DFT results

When AgAlMo8Nb4Ti2 in C2/m, No. 12 (-0.8% uniaxial strain along [100]) is calculated with DFT-PBEsol, the average volume per atom is 15.8 Å³/atom.
We ran DFT-r2SCAN on Sr6AgIn3 in P21/m and found that its EFG V_zz (Ag) is 4.91 ×10²¹ V/m² and its (V_xx − V_yy)/V_zz at the Ag site is 0.36.
When CaPd5 in P6/mmm is calculated with DFT-r2SCAN, the average volume per atom is 17.9 Å³/atom. As measured, it has a volume of 16.15 Å³/atom (diffraction).
We ran DFT-r2SCAN on Mg8GaAl2 in Immm and found that its modulus of rigidity is 21.0 GPa, its modulus of elasticity is 54.9 GPa, its Poisson's ratio ν is 0.31, its density ρ is 2.30 g/cm^3, its incompressibility K is 47.1 GPa and its universal anisotropy index A^U is 1.5.
We ran r²SCAN+D3(BJ) on GaSc3O in P6_3/mmc, No. 194 and found that its average volume per atom is 16.3 Å³/atom.
When In2FeTe4 in I-4, No. 82 is calculated with r²SCAN+rVV10, the energy offset ΔE to the next same-spin valence band is 0.45 eV.
When TcPuB2 in Pnma, No. 62 is calculated with DFT-r2SCAN, the bulk modulus K is 189 GPa.
When Cr2Co3Ni3 in Pmmm is calculated with DFT-r2SCAN, the mean net atomic charge of Cr from Bader analysis is 0.80 e, the mean net atomic charge of Co from Bader analysis is -0.15 e and the mean net atomic charge of Ni from Bader analysis is -0.38 e.
When C18H11BF5NO in P-1, No. 2 is calculated with r²SCAN+rVV10, the hull distance is 236 meV per atom, the E_coh is 5.44 eV per atom and the density ρ is 1.67 g/cm^3.
We ran r²SCAN+rVV10 on In4CaNaN4 in P2/m, No. 10 (remark: the magnetic order is undecided) and found that its magnetization M is 0.00 μB/atom.
We ran r²SCAN+rVV10 shifted to the HSE06 gap on CdKCsCl4 in P2_1/m, No. 11 and found that its absorption threshold for vertical transitions at α = 1 μm⁻¹ is 5.34 eV, its calculated absorption onset relative to the band gap is 0.07 eV, its absorption threshold for vertical transitions at α = 10 μm⁻¹ is 6.00 eV, its α_dir(589 nm) is 0.00 per μm and its ideal PCE at 0.5 μm absorber thickness (direct transitions only) is 0.0 %.
When Ni2ZrGe2 in P4/nmm, No. 129 is calculated with DFT-r2SCAN, the ⟨V_Bader⟩(Zr) is 14.5 Å3, the ⟨V_Bader⟩(Ni) is 13.4 Å3 and the ⟨V_Bader⟩(Ge) is 15.8 Å3.
When In2Mg2SeS4 in P-3m1, No. 164 is calculated with r²SCAN+rVV10, the B/G is 2.11, the longitudinal elastic wave velocity (v_l) is 4.23 km s⁻¹, the transverse speed of sound is 2.28 km s⁻¹, the average sound velocity is 2.54 km s⁻¹, the Debye temperature θ_D is 266 K and the minimum phonon thermal conductivity is 0.61 W/mK.
We ran DFT-r2SCAN on PdMgTe in Pnma, No. 62 and found that its first-neighbor distance r(Mg–Pd) is 2.67 Å and its first-neighbor distance r(Pd–Te) is 2.78 Å.
When Pnma SnSe(100) on I4/mcm TlInTe2(100) is calculated with r²SCAN+rVV10 with HSE06 band edges, the barrier height for holes going from SnSe to TlInTe2 is 0.65 eV and the barrier height for electrons going from TlInTe2 to SnSe is 0.72 eV.
We ran DFT-r2SCAN on LaCoN3 in P-1 and found that its hull distance is 36 meV per atom, its E_coh is 5.21 eV per atom and its density ρ is 5.17 g/cm^3.
When Ba2Pd3AgSb4 in P-4m2 is calculated with r²SCAN+rVV10 (remark: metallic, and in good metals electrons carry most of the heat), the B/G is 2.72, the longitudinal elastic wave velocity (v_l) is 3.80 km s⁻¹, the transverse speed of sound is 1.89 km s⁻¹, the average sound velocity is 2.12 km s⁻¹, the Debye temperature θ_D is 216 K and the minimum phonon thermal conductivity is 0.50 W/mK.
When Mg6SeTe5 in R3, No. 146 (+3% biaxial strain in the (10-10) plane, other dimensions held) is calculated with DFT-HSE06, the calculated E_g is 2.82 eV.
We ran DFT-r2SCAN on GaScK2F6 in Fm-3m, No. 225 and found that its electron band mass is 1.90 mₑ.
When La2GeBr2 in P-3m1, No. 164 is calculated with r²SCAN+rVV10, the calculated E_g (1L) is 0.65 eV and the calculated monolayer direct band gap is 0.69 eV.
When InFe2La2 in Immm, No. 71 is calculated with DFT-r2SCAN, the ⟨V_Bader⟩(La) is 24.9 Å3, the ⟨V_Bader⟩(Fe) is 21.3 Å3 and the ⟨V_Bader⟩(In) is 28.8 Å3.
When BiSrO2Br in Cmcm, No. 63 (at 300 K) is calculated with DFT-r2SCAN, the upper cut-off frequency enclosing 50% of the integrated spectral thermal conductivity κ(ω) is 51 cm-1 and the upper cut-off frequency enclosing 90% of the integrated spectral thermal conductivity κ(ω) is 353 cm-1.
We ran r²SCAN+rVV10 on Ti2MnS6 in P-3m1, No. 164 and found that its modulus of rigidity is 29.5 GPa, its modulus of elasticity is 71.4 GPa, its Poisson's ratio ν is 0.21, its density ρ is 3.35 g/cm^3, its incompressibility K is 31.6 GPa and its universal anisotropy index A^U is 4.2.
We ran HSE06 with spin–orbit coupling on CB electrons in YbClF in P4/nmm, No. 129 and found that its peak τ-scaled power factor σS²/τ at 600 K under the constraint abs(S) ≥ 100 μV K⁻¹ is 11 ×10¹⁰ W/(m K² s) and its peak τ-scaled power factor σS²/τ at 900 K under the constraint abs(S) ≥ 100 μV K⁻¹ is 24 ×10¹⁰ W/(m K² s).